DFT results

- Ag3AuF12 in P-1: r2SCAN meta-GGA calculated band gap with SOC 0.00 eV
- BaScTe3 in Pnma: r2SCAN+rVV10 Ba 5d partial density of states at the Fermi level per eV per Ba atom 0.080, Sc 3d partial density of states at the Fermi level per eV per Sc atom 0.17, Te 5s partial density of states at the Fermi level per eV per Te atom 0.006, Te 5p partial density of states at the Fermi level per eV per Te atom 0.66
- Ta5Al2Sn in Fmmm: r2SCAN meta-GGA (ρλ)_max (worst transport axis) 22.2 ×10⁻¹⁶ Ω m²
- orthorhombic calcium hafnate, free carriers (electrons): HSE06 with spin–orbit coupling Seebeck coefficient α for a doping density of 1e+18/cm³ at room temperature -482 μV K⁻¹, Seebeck coefficient α for a doping density of 1e+19/cm³ at room temperature -289 μV K⁻¹, Seebeck coefficient α for a doping density of 1e+20/cm³ at room temperature -132 μV K⁻¹, Seebeck coefficient α for a doping density of 1e+21/cm³ at room temperature -59 μV K⁻¹
- Tl2BiGaI6 in R3: r2SCAN+rVV10 electric field gradient V_zz at Bi 0.72 ×10²¹ V/m², η of the EFG at Bi 0.00, Bi quadrupolar coupling constant C_Q (absolute value) 7.32 MHz, highest Bi NQR frequency 1.22 MHz, electric field gradient V_zz at Ga 0.38 ×10²¹ V/m², η of the EFG at Ga 0.00
- Y2S3 (yttrium sesquisulfide) in P21/m: HSE06 hybrid DFT calculated VBM–CBM gap 2.0 eV [experiment: Y2S3 (monoclinic, P21/m): band gap 2.58 eV]
- SrAg2SiS4 in I222, Sr vacancy defect (Vac_Sr), at the allowed chemical potentials that minimize its formation energy: r2SCAN with HSE06 band edges formation energy ΔE_f with the Fermi level at the center of the bandgap -1.54 eV
- Sc2Ag3Zn4 in P-3m1: r2SCAN meta-GGA smallest zinc–zinc separation d_min 2.52 Å, shortest Ag–Zn distance 2.69 Å, shortest Sc–Zn distance 2.75 Å
- Pd5CuIn2 in Pbam: r2SCAN meta-GGA average Bader charge of Pd -0.36 e, average Bader charge of Cu 0.17 e, average Bader charge of In 0.82 e
- β-lithium orthotantalate in C2/c, O vacancy defect (Vac_O), Wyck. 8f, x/a = 0.2, y/b = 0.12, z/c = 0.37: r2SCAN with HSE06 band edges (remark: further charges may be stable) number of unpaired electrons per defect of charge +2 0.00, number of unpaired electrons per defect of charge +1 1, number of unpaired electrons per defect of charge 0 0.00, number of unpaired electrons per defect of charge -1 1, number of unpaired electrons per defect of charge -2 0.00
- Ag2Ti2P2S11 in Pnma, (001) surface, 3 S termination above 2 Ti, from the bulk band edges: HSE06 hybrid DFT surface ionization potential 6.1 eV
- Sr2Co(SeO3)2Cl2 in P21/c: r2SCAN+U modulus of elasticity in shear 27.8 GPa, tensile modulus 72.1 GPa, Poisson's ratio 0.30, mass density 4.35 g/cc, inverse volume compressibility 58.2 GPa, universal anisotropy factor A_U 0.69
- Mg2ZnWN4 in Pmn21: r2SCAN+U, scaled to measurement E_em(Mn²⁺) from r²SCAN+U 2.20 eV
- SnAs in I4mm: r2SCAN+rVV10 mean Sn Bader volume 22.7 Å^3, mean As Bader volume 26.4 Å^3
- Aurivillius-phase SBT in Cmc21: r2SCAN+rVV10 mass density 8.84 g/cc, energy relative to competing phases -25 meV atom⁻¹, cohesive energy E_c 6.18 eV atom⁻¹ [experiment: density 8.785 g/cm³ (orthorhombic layered perovskite, theoretical density from lattice constants)]
- Ti2WPd in P4/mmm: r2SCAN meta-GGA density of states at the Fermi energy including spin-orbit interaction 0.63 per eV per atom
- RhCu2 in Cmcm, lattice parameters set to NiCu2 values: r2SCAN meta-GGA elastic-constant Debye temperature T_D 406.3 K
- LiPdAl2 in Fm-3m: r2SCAN meta-GGA bulk modulus B 115 GPa
- NdFeO3 (neodymium orthoferrite) in Pnma, geometry: r2SCAN+U: r2SCAN with its own U and V (remark: 4f moments left out) spin moment of iron 4.01 Bohr magnetons [experiment: ordered moment 4.57 μB (for Fe, 43 K, neutron powder diffraction)]
- Pt2In in P63/mmc, +1% biaxial strain in the (0001) plane: WC electronic DOS in a window of about ±0.2 eV centered on the Fermi energy 0.350 states/eV per atom, strain-induced change in total energy 4.388 meV atom⁻¹, ⟨σ_∥⟩ (tension positive) 4.064 GPa
- Sr3Rh in Cmcm: r2SCAN+rVV10 average Bader charge of Sr 0.87 e, average Bader charge of Rh -2.61 e
- CaAg5Ga in I-4m2: r2SCAN meta-GGA mass density 8.055 g/cc, ⟨d_NN⟩ 2.779 Å, unit-cell edge length a 7.088 Å, length of lattice vector c 5.327 Å, ⟨d_NN⟩ (Ga site, 10-fold coordination) 2.845 Å
- NiCoCrO4 in P4122: r2SCAN+U in-plane (ab) hole effective mass 2.4 m_0, effective mass of holes in the c direction 2.3 m_0
- TiCoZn2 in Pmmn: r2SCAN meta-GGA shortest Ti–Co distance 2.50 Å, smallest zinc–zinc separation d_min 2.53 Å